First-principles data

| crystal | space group | case | theory | remark | result | experimental value |
|---|---|---|---|---|---|---|
| Zr4CuO2 | Cmcm, no. 63 | - | r2SCAN with the coupling to phonons | - | linear specific heat coefficient at the r2SCAN level 10.49 mJ/(mol K²) | - |
| Na3SbSe3 | P213, no. 198 | - | r2SCAN+rVV10 | - | minimum Sb–Se interatomic distance 2.58 Å; minimum Na–Se interatomic distance 2.96 Å | - |
| YRhPdSn | F-43m, no. 216 | - | r²SCAN | - | N(EF) 0.59 per eV per atom | - |
| BaVO3 | Pm-3m | - | r²SCAN | - | E_f -3.0 eV per atom | - |
| Y2NiIn2Sn4 | Cmmm, no. 65 | - | r²SCAN | - | ρ × λ (worst axis) 44.6 ×10⁻¹⁶ Ω m² | - |
| BaGeSe2 | Pmc21, no. 26 | - | r2SCAN+rVV10 | - | bulk-to-shear modulus ratio 1.70; longitudinal sound velocity 3.63 km/s; transverse sound velocity 2.08 km/s; mean sound velocity vm 2.31 km/s; TD 225 K; minimum lattice thermal conductivity 0.46 W/(m K) | - |
| Ba3Ca3Bi2SbH3 | R32, no. 155 | - | r²SCAN | - | mean atomic volume 29 Å3/atom | - |
| CsLa2CuTeSe3 | Cmcm, no. 63 | - | r2SCAN+rVV10 | - | energy above the convex hull 8 meV/atom; energy of cohesion 4.75 eV per atom; density 5.52 g/cm³; formation energy E_f calculated with spin–orbit coupling (SOC) -1.752 eV per atom | - |
| ZnHgAs2P2 | C2, no. 5 | 1/1 superlattice | HSE06 | - | theoretical energy band gap 0.5 eV | - |
| GaF3(01-12) [R-3c] on Ca2Ge(001) [Pnma] | - | - | r2SCAN+rVV10 | - | W_sep 1.70 J/m2; minimum distance across the interface d_min 2.17 Å; dipole potential step across the interface 3.30 eV | - |
| zinc-blende GaAs | F-43m | Cu on Ga's site next to interstitial Li | HSE06 | - | binding energy for Fermi energy at the valence band edge (> 0 is attractive) 0.37 eV; binding energy for Fermi energy at mid-gap (> 0 is attractive) 0.89 eV; binding energy for Fermi energy at the conduction band edge (> 0 is attractive) 0.89 eV; binding energy for neutral pair from neutral constituents (> 0 is attractive) 1.72 eV | - |
| FrGe2F5 | I4/mmm, no. 139 | - | HSE06 | - | softest optical mode frequency at q = 0 (negative if unstable) -332.9 cm⁻¹ | - |
| CuAu-type NiPt | - | strained +1.5% in shear between [001] and [100] | r²SCAN | - | net magnetic moment μ 0.6 μ_B/atom | unstrained Ni0.5Pt0.5 (alloy, Fm-3m): saturation moment per atom = 0.22 μB (average moment per atom) |
| MnGa2MoO6 | C2/c | at 600 K | r2SCAN+U | - | a-axis κph within one 100 nm crystallite 3.2 W/(m K); b-axis lattice thermal conductivity of a single 100 nm grain 3.2 W/(m K); intragranular κ_lat along the c axis (grain size 100 nm) 4.6 W/(m K) | - |
| pyrochlore La2Hf2O7 | Fd-3m | Cl on O's site, site 48f at 0.42 0.12 0.12, in the growth that favours it most | r2SCAN with HSE06 band edges | - | formation energy at the VBM for charge state +1 -2.41 eV | - |
| CsGdS4 | P4/nbm, no. 125 | - | r2SCAN+rVV10 shifted to the HSE06 gap | - | theoretical optical absorption onset relative to Eg 0.83 eV; direct optical absorption onset E_onset at 10 μm⁻¹ 3.43 eV; direct optical absorption coefficient α at λ = 589 nm 0.00 per μm; ideal PCE at 0.5 μm absorber thickness (direct transitions only) 4.4 % | - |
| CsAg2ClF2 | P21/m | - | r2SCAN+rVV10 | - | energy above the convex hull 112 meV/atom; energy of cohesion 3.20 eV per atom; density 5.16 g/cm³ | - |
| Sc4In5Al2 | P2/m, no. 10 | - | r²SCAN | - | orbital-resolved DOS at EF for Sc 3d (eV⁻¹ per Sc atom) 0.76; orbital-resolved DOS at EF for In 5s (eV⁻¹ per In atom) 0.023; orbital-resolved DOS at EF for In 5p (eV⁻¹ per In atom) 0.25; orbital-resolved DOS at EF for Al 3p (eV⁻¹ per Al atom) 0.17 | - |
| Cd3AsIBr2 | Pm | - | r2SCAN+rVV10 | - | EFG Vzz (As) -2.99 ×10²¹ V/m²; ηQ(As) 0.44; absolute value of the nuclear quadrupole coupling constant of arsenic 22.5 MHz; highest pure quadrupole resonance frequency of arsenic 11.6 MHz; EFG Vzz (I) -41.9 ×10²¹ V/m²; ηQ(I) 0.12 | - |
| Sr2Au4Sn3Bi | P-4m2, no. 115 | - | r²SCAN | - | real permittivity ε′ at 633 nm -5.0; imaginary dielectric function ε2(633 nm) 15 | - |
| Mg2In2Te5 | P-3m1 | at 300 K | r2SCAN+rVV10 | - | median mean free path of heat-carrying phonons 20 nm; median heat-carrier speed 1.5 km/s; median relaxation time of heat-carrying phonons 12 ps | - |
| CdSbP | C2 | electrons | r2SCAN + spin-orbit coupling | The undoped crystal's own electrons and holes change the coefficient by 10 μV/K or more up to 10¹⁸ per cm³ at 600 K and up to 10¹⁹ at 900 K, and the second set's often at heavier doping and lower temperature too. Those values hang on the gap, and on giving electrons and holes the same relaxation time. r2SCAN usually makes a gap too narrow. HSE06 gives these bands a gap of 0.69 eV | Seebeck coefficient S at T = 900 K and doping concentration 1e+18 cm⁻³ -66 μV/K; Seebeck coefficient S at T = 900 K and doping concentration 1e+19 cm⁻³ -273 μV/K; Seebeck coefficient S at T = 900 K and doping concentration 1e+20 cm⁻³ -160 μV/K | - |
| HfZrMo | I4mm, no. 107 | (100) slab, 8.4 Å thick film | HSEsol | doubtful: it includes the strain energy of another functional's geometry | surface energy 2.2 J/m2 | - |
| RbLi2CeI6 | R3, no. 146 | - | r2SCAN+U | - | Bader partial charge averaged over Rb sites 0.84 e; Bader partial charge averaged over Li sites 0.92 e; Bader partial charge averaged over Ce sites 1.88 e; Bader partial charge averaged over I sites -0.76 e | - |